## indium(III) fluoride [R-3c, no. 167], (01-15) face, outermost layer a half-occupied layer of In, subsurface F
r²SCAN results
height of occupied surface states above the valence-band maximum (VBM): 2.12 eV
tensile surface stress τ averaged over in-plane directions: 0.4 N/m

## Na3Tm2BiS6 [C2/m, no. 12]
r²SCAN results
E_f: -1.73 eV/atom

## Ge3Se2S [C2/m], holes
HSE06+SOC results
Seebeck coefficient at 300 K and a carrier concentration of 1e+18 cm⁻³: 232 uV/K
Seebeck coefficient at 300 K and a carrier concentration of 1e+19 cm⁻³: 95 uV/K
Seebeck coefficient at 300 K and a carrier concentration of 1e+20 cm⁻³: 38 uV/K

## orthorhombic rhodium monogermanide
r²SCAN results
atomic volume: 15.1 Å^3/atom
lab value: volume 15.01 Å³/atom (diffraction)